| Compound | Space group | System | Functional | Result | lab value |
|---|---|---|---|---|---|
| chalcopyrite CuAlTe₂ | - | - | PET-OMAD-S (machine-learned potential) | lowest Γ-point phonon frequency excluding acoustic modes (imaginary reported as negative) 48.12 cm⁻¹; average linear CTE at room temperature 6.827 ppm/°C; mode-averaged Grüneisen parameter at room temperature 0.799; Cp (300 K) 94.28 J/(mol K); S(298.15 K) 154.08 J/(mol K) | linear thermal expansion coefficient = 9.13 10⁻⁶/K (chalcopyrite, powder, 298 K, average over directions, (2a+c)/3, X-ray diffraction) |
| NbAs | I41md | - | PET-OMAD-S (machine-learned potential) | lowest Γ-point phonon frequency excluding acoustic modes (imaginary reported as negative) 139.0 cm⁻¹; average linear CTE at room temperature 7.719 ppm/°C; mode-averaged Grüneisen parameter at room temperature 1.589; Cp (300 K) 46.60 J/(mol K); S(298.15 K) 57.28 J/(mol K) | heat capacity = 46.08 J/(mol K) (Weyl semimetal phase, single crystal, 300 K, thermal relaxation calorimetry) |
| tetragonal Lu₅ScGa₁₀O₂₄ | I4̄c2 | - | a learned potential, harmonic, on a structure that the potential relaxed and DFT didn't | upper-to-lower edge frequency ratio of the lowest phonon band gap (machine-learning potential, 1 if no gap) 1.01; zero-point vibrational energy (ZPVE) from a machine-learning interatomic potential 69.9 meV atom⁻¹; S_vib (298 K, MLIP) 732 J/(mol K) | - |
| Li7Mn2O6F3 | P-31m | - | a learned potential, quasi-harmonic to first order, at constant pressure, on a structure that the potential relaxed and DFT didn't | heat capacity at constant pressure at 300 K by a learned potential 347 J/(mol K) | - |
| diamond cubic Si | - | - | DFT-LDA | average linear CTE at room temperature 2.410 ppm/°C; mode-averaged Grüneisen parameter at room temperature 0.417; Cp (300 K) 19.91 J/(mol K); S(298.15 K) 19.36 J/(mol K) | linear thermal expansion coefficient = 2.6 10⁻⁶/K (300 K), Grüneisen parameter = 0.44 (single crystal, 300 K), heat capacity = 19.9 J/(mol K) (300 K), standard entropy = 18.7 J/(mol K) (298.2 K, heat capacity integration) |
| tetragonal YAu₂Al₂ | I4/mmm | element: Au | PBEsol, harmonic, at constant volume | vibrational heat capacity at 298 K from PBEsol harmonic phonon calculations 117.0 J/(mol K) | - |
| scheelite HfGeO₄ | - | - | PET-OMAD-S (machine-learned potential) | lowest Γ-point phonon frequency excluding acoustic modes (imaginary reported as negative) 138.3 cm⁻¹; average linear CTE at room temperature 4.859 ppm/°C; mode-averaged Grüneisen parameter at room temperature 1.117; Cp (300 K) 109.62 J/(mol K); S(298.15 K) 102.66 J/(mol K) | - |
| tetragonal CaMo₂H₆ | I4/mmm | element: H | PET-MAD, harmonic (on a structure that the potential relaxed and DFT didn't) | upper-to-lower edge frequency ratio of the lowest phonon band gap (machine-learning potential, 1 if no gap) 3.55; zero-point vibrational energy (ZPVE) from a machine-learning interatomic potential 157.4 meV atom⁻¹; S_vib (298 K, MLIP) 94.5 J/(mol K); constant-volume heat capacity CV at 298 K (MLIP, harmonic approximation) 88.2 J/(mol K); H phonon band center (MLIP) 1175 cm⁻¹; one-dimensional root-mean-square displacement of hydrogen at 298 K (MLIP) 0.129 Å | - |